Computed values

orthorhombic titanium niobium rhodium arsenide Ti2NbRh3As3 (Imm2) by DFT-r2SCAN → largest atomic moment 0.29 μB, magnetisation 0.07 T, size of the spin polarisation at Fermi level 85 %, lead of parallel spins over the best other order 7.1 meV per magnetic atom
tetragonal cesium chromium chloride Cs2CrCl6 (I4/mmm) by r2SCAN+U+rVV10 → volume 28.5 Å³/atom
monoclinic K3Bi2(PO4)3 (C2/c) by DFT-r2SCAN → formation energy -2.26 eV/atom
tetragonal lithium iron silver arsenide Li2FeAgAs2 (P-4m2) by DFT-r2SCAN → density 5.20 g/cm³, energy above competing phases 72 meV/atom, cohesive energy 3.10 eV/atom
bcc tungsten, (111) face, 10.9 Å thick by DFT-PBEsol → mean distance to the nearest neighbour 2.602 Å, distance between the film's outermost nuclei 9.491 Å, shortest distance between two atoms 2.487 Å
cubic strontium tin telluride Sr3SnTe4 (Pm-3m) by the Wannier-Mott model (on r2SCAN's masses and permittivity) → radius of the exciton by the Wannier-Mott model 109.6 Å, binding energy of the exciton by the Wannier-Mott model 0.006 eV
delafossite copper gallium oxide, at 2.5 gigapascals by DFT-PBEsol (remark: without LO-TO splitting) → highest zone-center phonon 718 cm-1 [expt.: CuGaO2 (rhombohedral delafossite, R-3m) at ambient pressure: highest zone-centre phonon = 729 cm⁻¹ (Raman spectroscopy)]
Ca3MgNi6B2 (R-3m) by DFT-r2SCAN → volume 14.2 Å³/atom
rhombohedral scandium indium nitride Sc4InN5 (R-3m), neutral N-site vacancy (V_N) (site 1 of 3), vs. pure elements, 30 atoms/cell by rev-vdW-DF2 (remark: doubtful: it includes the strain energy of another functional's geometry) → formation energy 3.89 eV
triclinic lead hafnium molybdenum oxide Pb2HfMoO6 (P-1) by r2SCAN+U → bulk modulus 167 GPa
tetragonal radium palladium arsenide RaPd2As2 (P4/mmm) by DFT-r2SCAN → magnetic moment 0.00 μB/atom
zinc-blende boron phosphide, +2.4% strain along [001], no Poisson relaxation by PBE+D3(BJ) → electron effective mass 0.31 m_e [expt.: unstrained BP (zincblende, F-43m): electron mass = 0.67 m_e (300 K)]
hexagonal lanthanum gold antimonide LaAuSb (P-6m2) by r2SCAN+rVV10 → calculated band gap 0.00 eV
tetragonal intermetallic Sr2Bi (I4/mmm) by PET-OMAD-S (machine-learned potential) → bulk modulus 26 GPa
high-pressure hexagonal lithium carbonate by DFT-HSE06 → magnetic moment 0.00 μB/atom
zinc-blende SiGe, -0.5% biaxial strain parallel to (001) by DFT-HSE06 → calculated smallest direct gap 2.687 eV
rutile niobium dioxide by a Pourbaix diagram (r2SCAN, with tabulated energies of ions and oxides) → largest driving force to decompose in water at pH 2 from 0.9 to 1.5 V 0.63 eV per atom
vacancy-ordered double perovskite cesium tellurium bromide by the RPA on the volume (on PBEsol's orbitals) → volume by the RPA 35.79 Å³ per atom [expt.: volume = 35.85 Å³/atom (diffraction)]
tetragonal BaYCuCoO5 (P4mm) by DFT-r2SCAN → density 6.28 g/cm³, energy above competing phases 14 meV/atom, cohesive energy 5.51 eV/atom
hexagonal praseodymium palladium hydride PrPd2H2 (P6/mmm) by DFT-r2SCAN (remark: 4f moments left out) → magnetic moment 0.00 μB/atom
tetragonal intermetallic BaAuSn3 (I4mm) by DFT-PBEsol → phonon-limited resistivity at 300 K along the best direction 14.84 μΩ cm, ratio of the highest to the lowest resistivity by direction 5.30, phonon-limited resistivity at 77 K by Ziman's formula 4.35 μΩ cm, rise of the phonon-limited resistivity with temperature at 300 K 0.34 % per K, Drude lifetime of the electrons at 300 K 12.3 fs, plasma energy in PBEsol 4.43 eV
rhombohedral Ca2PoCl2 (R-3m) by rev-vdW-DF2 → density 3.95 g/cm³, energy above competing phases 56 meV/atom
R-Nb2O5 (C2/m), (110) surface, 3.7 Å film by LAK → surface ionization energy 7.09 eV [expt.: Nb2O5 (phase not stated): surface ionisation energy = 7.79 eV]
LiNbO3-type zinc metagermanate (R3c) by DFT-HSE06 → calculated band gap 3.68 eV